Computed values

When FeRuTe4 (P2/m, no. 10) is calculated with r2SCAN, the isochoric molar heat capacity at 50 K is 37.2 J/(mol K), the isochoric molar heat capacity at 100 K is 93.6 J/(mol K), the isochoric molar heat capacity at 200 K is 131.4 J/(mol K), the isochoric molar heat capacity at 298 K is 141.0 J/(mol K), the isochoric molar heat capacity at 600 K is 147.6 J/(mol K) and the isochoric molar heat capacity at 1000 K is 148.8 J/(mol K).
When LaCu3S3 (R-3, no. 148) is calculated with r2SCAN, the isochoric molar heat capacity at 50 K is 58.8 J/(mol K), the isochoric molar heat capacity at 100 K is 111.3 J/(mol K), the isochoric molar heat capacity at 200 K is 151.9 J/(mol K), the isochoric molar heat capacity at 298 K is 163.1 J/(mol K), the isochoric molar heat capacity at 600 K is 171.5 J/(mol K) and the isochoric molar heat capacity at 1000 K is 173.6 J/(mol K).
We ran r2SCAN on Ti3Cu3C (Fd-3m, no. 227) and found that its distance to the convex hull is 14 meV/atom, its cohesive energy (E_coh) is 5.16 eV per atom, its total density of states (TDOS) at E_F is 0.76 per eV per atom, its bare electronic specific heat coefficient γ is 12.53 mJ/(mol K²) and its mass density is 6.48 g cm⁻³.
We ran r2SCAN, harmonic, at constant volume on MnCo3Ge2 (P-3m1, no. 164) and found that its r2SCAN harmonic phonon heat capacity at 298 K is 138.0 J/(mol K).
When Rb2HgO2 (I4/mmm, no. 139) is calculated with r2SCAN, the vib. entropy (50 K) is 38.5 J/(mol K), the vib. entropy (100 K) is 87.5 J/(mol K), the vib. entropy (200 K) is 153.5 J/(mol K), the vib. entropy (298 K) is 197.0 J/(mol K), the vib. entropy (600 K) is 279.5 J/(mol K) and the vib. entropy (1000 K) is 342.0 J/(mol K).
We ran PBEsol+DMFT on Pd5Ge (R32, no. 155) and found that its Sommerfeld constant is 7.386 mJ/(mol K²).
When SrIr2Si2 (I4/mmm) is calculated with r2SCAN, the cohesive energy (E_coh) is 6.03 eV per atom, the total density of states (TDOS) at E_F is 0.24 per eV per atom, the bare electronic specific heat coefficient γ is 2.85 mJ/(mol K²), the mass density is 9.84 g cm⁻³ and the ΔH_f (incl. SOC) is -0.938 eV per atom.
When SrCoGa5 (P4/mmm, no. 123) is calculated with r2SCAN, the distance to the convex hull is 190 meV/atom, the cohesive energy (E_coh) is 3.17 eV per atom, the total density of states (TDOS) at E_F is 0.33 per eV per atom, the bare electronic specific heat coefficient γ is 5.46 mJ/(mol K²) and the mass density is 6.37 g cm⁻³.
We ran r2SCAN on DyAgSi (P-62m, no. 189) and found that its distance to the convex hull is 0.0 meV/atom, its total density of states (TDOS) at E_F is 0.13 per eV per atom, its bare electronic specific heat coefficient γ is 0.93 mJ/(mol K²) and its mass density is 8.34 g cm⁻³.
We ran r2SCAN on Zr3NiRu2 (P4/mmm) and found that its distance to the convex hull is 57 meV/atom, its cohesive energy (E_coh) is 6.29 eV per atom, its total density of states (TDOS) at E_F is 0.38 per eV per atom, its bare electronic specific heat coefficient γ is 5.40 mJ/(mol K²) and its mass density is 8.69 g cm⁻³.
We ran r2SCAN on BaRh2Cu3 (Cmcm) and found that its distance to the convex hull is 38 meV/atom, its cohesive energy (E_coh) is 4.16 eV per atom, its total density of states (TDOS) at E_F is 0.48 per eV per atom, its bare electronic specific heat coefficient γ is 6.84 mJ/(mol K²) and its mass density is 8.09 g cm⁻³.
When Ta5Ga2C3 (R-3m) is calculated with r2SCAN+DMFT at 600 K with a fixed double counting, the magnetic-ion contribution to the states at the poorer edge of the DMFT gap (0 if there is no gap or a wide band sets it) is 0.00 % and the electronic heat capacity coefficient by DMFT is 5.3 mJ/(mol K²).
When NiRh2Te4 (C2/m, no. 12) is calculated with r2SCAN, the distance to the convex hull is 55 meV/atom, the cohesive energy (E_coh) is 3.88 eV per atom, the total density of states (TDOS) at E_F is 0.31 per eV per atom, the bare electronic specific heat coefficient γ is 5.11 mJ/(mol K²), the mass density is 8.48 g cm⁻³ and the ΔH_f (incl. SOC) is -0.354 eV per atom.
We ran PBEsol+DMFT on ZrTiAs2 (P63mc) and found that its Sommerfeld constant is 4.468 mJ/(mol K²).
We ran r2SCAN, harmonic on AcAgOS (P4/nmm, no. 129) (element: Ag) and found that its band-edge frequency ratio f_upper/f_lower of the first phononic bandgap calculated with r2SCAN (1 if no gap exists) is 1.12, its zero-point energy (r2SCAN) is 34.0 meV/atom, its lattice vibrational entropy (r2SCAN, T = 298 K) is 143.2 J/(mol K), its mean vibration frequency of silver atoms with the r²SCAN meta-GGA is 70 cm-1, its silver mean force constant ⟨F⟩ calculated with r2SCAN is 39 N/m and its RMS displacement of Ag along one axis at 0 K (r2SCAN) is 0.0517 Å.
We ran r2SCAN on LaIr2PdAl4 (R-3m) and found that its distance to the convex hull is 75 meV/atom, its cohesive energy (E_coh) is 5.45 eV per atom, its total density of states (TDOS) at E_F is 0.38 per eV per atom, its bare electronic specific heat coefficient γ is 7.20 mJ/(mol K²), its mass density is 8.67 g cm⁻³ and its ΔH_f (incl. SOC) is -0.856 eV per atom.
When CuPd4Se (C2/m, no. 12) is calculated with PBEsol+DMFT, the Sommerfeld constant is 7.788 mJ/(mol K²).
When Nb2Co8NiTa (P3m1, no. 156) is calculated with PBEsol+DMFT, the Sommerfeld constant is 65.69 mJ/(mol K²).
When Ca6Zn2N (Fm-3m) is calculated with r2SCAN, the distance to the convex hull is 33 meV/atom, the cohesive energy (E_coh) is 2.63 eV per atom, the total density of states (TDOS) at E_F is 0.60 per eV per atom, the bare electronic specific heat coefficient γ is 12.78 mJ/(mol K²) and the mass density is 2.61 g cm⁻³.
We ran PBEsol+DMFT on palladium (Pd) and found that its Sommerfeld constant is 6.753 mJ/(mol K²). As measured, it has a Sommerfeld coefficient of 9.42 mJ/(mol K²) (low-temperature calorimetry).
When W2Ru3Ir3 (Pm) is calculated with r2SCAN, the distance to the convex hull is 0.0 meV/atom, the cohesive energy (E_coh) is 7.33 eV per atom, the total density of states (TDOS) at E_F is 0.41 per eV per atom, the bare electronic specific heat coefficient γ is 7.76 mJ/(mol K²), the mass density is 18.23 g cm⁻³ and the ΔH_f (incl. SOC) is -0.302 eV per atom.
We ran r2SCAN on Ti2Ni4GaAl (P4/mmm, no. 123) and found that its distance to the convex hull is 0.0 meV/atom, its cohesive energy (E_coh) is 4.90 eV per atom, its total density of states (TDOS) at E_F is 0.82 per eV per atom, its bare electronic specific heat coefficient γ is 15.52 mJ/(mol K²) and its mass density is 7.12 g cm⁻³.
When ScNi2Ge2 (I4/mmm, no. 139) is calculated with PBEsol+DMFT, the Sommerfeld constant is 9.830 mJ/(mol K²).
When CrP2S7 (C2, no. 5) is calculated with r2SCAN+rVV10, the distance to the convex hull is 80 meV/atom, the cohesive energy (E_coh) is 3.61 eV per atom, the total density of states (TDOS) at E_F is 0.43 per eV per atom, the bare electronic specific heat coefficient γ is 10.2 mJ/(mol K²) and the mass density is 2.31 g cm⁻³.
We ran PBEsol+DMFT on V2RhC (P6_3/mmc, no. 194) and found that its Sommerfeld constant is 9.532 mJ/(mol K²).
We ran PET-OMAD-S (machine-learned potential) on calcium pyrovanadate (Ca2V2O7) (C2/m, no. 12) and found that its mean coefficient of linear thermal expansion at T = 300 K is 4.507 ×10⁻⁶ K⁻¹, its Gruneisen gamma at 300 K is 0.461, its heat capacity C_p at 300 K is 207.6 J/(mol K) and its standard entropy at 298.15 K is 229.6 J/(mol K). In the lab, Ca2V2O7 (P-1) shows a heat capacity of 213.9 J/(mol K) (298 K) and a standard entropy of 220.5 J/(mol K) (298 K).
We ran r2SCAN+rVV10 on Cu3AsTe4 (I-42m, no. 121) and found that its distance to the convex hull is 13 meV/atom, its cohesive energy (E_coh) is 3.22 eV per atom, its total density of states (TDOS) at E_F is 0.28 per eV per atom, its bare electronic specific heat coefficient γ is 5.28 mJ/(mol K²), its mass density is 6.18 g cm⁻³ and its ΔH_f (incl. SOC) is -0.038 eV per atom.
When Co2HfSi2 (Fmmm, no. 69) is calculated with PBEsol+DMFT, the Sommerfeld constant is 7.580 mJ/(mol K²).
When magnesia (MgO) is calculated with PBEsol, the mean coefficient of linear thermal expansion at T = 300 K is 10.73 ×10⁻⁶ K⁻¹, the Gruneisen gamma at 300 K is 1.571, the heat capacity C_p at 300 K is 37.68 J/(mol K) and the standard entropy at 298.15 K is 27.38 J/(mol K). In experiments on MgO (Fm-3m), the linear thermal expansion coefficient is 11 10⁻⁶/K (polycrystal, 293 K), the Grüneisen parameter is 1.6 (polycrystal, 99.95% dense, 307.75 K, from volume expansion), the heat capacity is 37.8 J/(mol K) and the standard entropy is 26.85 J/(mol K) (298.15 K).
We ran a learned potential, harmonic, at constant volume, without any electrons' part, on a structure that the potential relaxed and DFT didn't on Ca2ZnAs2 (Cmc2_1, no. 36) (element: Zn) and found that its constant-volume heat capacity C_V at 298 K (MLIP, harmonic approximation) is 118.0 J/(mol K).
We ran r2SCAN on GaAlSb2 (I-42d, no. 122) (remark: doubtful: differences from other cells or methods may come from unequal k-meshes, smearings or other settings) and found that its mean coefficient of linear thermal expansion at T = 300 K is 5.223 ×10⁻⁶ K⁻¹, its Gruneisen gamma at 300 K is 0.648 and its standard entropy at 298.15 K is 140.52 J/(mol K).
We ran r2SCAN on In2Ga9Al (P4/mmm, no. 123) and found that its distance to the convex hull is 112 meV/atom, its cohesive energy (E_coh) is 2.72 eV per atom, its total density of states (TDOS) at E_F is 0.41 per eV per atom, its bare electronic specific heat coefficient γ is 11.6 mJ/(mol K²) and its mass density is 6.27 g cm⁻³.